Computed values

[DFT-r2SCAN] diopside (CaMgSi2O6) (space group C2/c): average volume per atom = 11.0 A^3/atom; vs observed: volume 10.98 Å³/atom (diffraction)
[rev-vdW-DF2] monoclinic ordered GaSe0.5S0.5 (space group Cm), -3% uniaxial strain along [100], other dimensions held (remark: doubtful: it relaxed to a cell whose proportions differ from the given one's by over 8%): calculated energy band gap = 0.66 eV